DFT results

According to r2SCAN+SOC, Nb2Pt (space group No. 140) has a volume of 17.7 Å³/atom. In experiments on SeO2 (P42/mbc), the volume is 14.58 Å³/atom (139 K, diffraction). At the r2SCAN+rVV10 level, γ-selenium dioxide shows a volume of 13.9 Å³/atom. According to r²SCAN, Sc2Mn2Si2C (space group C2/m) has a volume of 14.1 Å³/atom. At the SevenNet-0 (machine-learned potential) level, ScFeO3 (space group Amm2) (remark: not the ground state) shows a volume of 13.3 Å³/atom. According to r2SCAN+U, ZnNi2O4 (space group No. 141) has a volume of 9.9 Å³/atom. At the rev-vdW-DF2 level, WReO6 (space group Amm2) shows a volume of 12.6 Å³/atom. At the r²SCAN level, Al16P8I13Br11 (space group No. 1) shows a volume of 31.4 Å³/atom. At the r²SCAN level, FrHgF3 (space group No. 221) shows a volume of 19.6 Å³/atom. At the EAM (force field) level, Mo2NiCuAl4 (space group No. 38) (remark: doubtful: it relaxed to a cell whose proportions differ from the given one's by over 8%) shows a volume of 15.5 Å³/atom. According to r²SCAN, VCu (space group No. 11) has a volume of 12.6 Å³/atom. At the r2SCAN+U level, NiPdF4 (space group No. 30) shows a volume of 12.3 Å³/atom. As measured, Bi4Se3 (R-3m) has a volume of 30.08 Å³/atom (diffraction). According to PET-OMat-S (machine-learned potential), Bi4Se3 (space group No. 12) has a volume of 33.2 Å³/atom. At the r²SCAN level, Rh4Zn3Sb (space group Im-3m) shows a volume of 14.2 Å³/atom. According to PBEsol, Li9BiSb2 (space group No. 71) (under biaxial strain of +1.5% in the (001) plane) has a volume of 18.0 Å³/atom. At the r²SCAN level, BaCa4Te5 (space group C2/m) (-3% biaxial strain in the (001) plane) shows a volume of 33.3 Å³/atom. At the HSE06 level, SrNiGaGe2 (space group I4mm) shows a volume of 19.1 Å³/atom. At the r²SCAN level, Mn3Al4 (space group No. 12) shows a volume of 14.4 Å³/atom. According to r²SCAN, WNiB (space group Pnma) has a volume of 10.2 Å³/atom. According to r²SCAN, Sr2Ni4InSn3 (space group No. 115) has a volume of 20.8 Å³/atom. At the r2SCAN+rVV10 level, C22H32MnN12O10 (space group P-1) shows a volume of 8.7 Å³/atom. According to r²SCAN, Y4Zn3In (space group No. 166) has a volume of 23.7 Å³/atom. According to rVV10, C7H3F2Sb (space group No. 11) has a volume of 13.1 Å³/atom. According to r2SCAN+rVV10, Tl2Pb3HfSe6 (space group No. 12) has a volume of 28.5 Å³/atom. According to GFN1-xTB (tight binding), Ga3AlN4 (space group No. 121) (under biaxial strain of +2.4% in the (001) plane) has a volume of 13.1 Å³/atom. According to SevenNet-0 (machine-learned potential), Au3BiSe4 (space group I-42m) (remark: doubtful: it relaxed to a cell whose proportions differ from the given one's by over 8%) has a volume of 28.4 Å³/atom. According to HSE12s+SOC, La2Al4SnSi3 (space group Amm2) has a volume of 20.6 Å³/atom. According to PBEsol, YNi2Zn (space group No. 194) has a volume of 15.8 Å³/atom. According to PET-MAD-S 1.6 (machine-learned potential), ZrHf3N4 (space group No. 139) has a volume of 11.8 Å³/atom. According to r²SCAN, BaNbF6 (space group R-3m) has a volume of 15.2 Å³/atom. According to r²SCAN, K7P (space group No. 15) has a volume of 68.2 Å³/atom. At the r²SCAN level, La2MnPt3Ge4 (space group P-4m2) shows a volume of 19.6 Å³/atom. At the SG4 level, CsAuF4 (space group P4/mmm) shows a volume of 19.9 Å³/atom.